First-principles data

SrLaIn (Pnma) was studied in DFT (r2SCAN), where its nearest-neighbour La–In distance equals 3.29 Å and its nearest-neighbour Sr–In distance equals 3.61 Å.
Within DFT (r2SCAN), SrPd2P2 (P4/mmm) is found to have a cell volume per atom of 17.9 A^3/atom. Experimentally, SrPd2P2 (I4/mmm) has a volume of 17.48 Å³/atom (diffraction).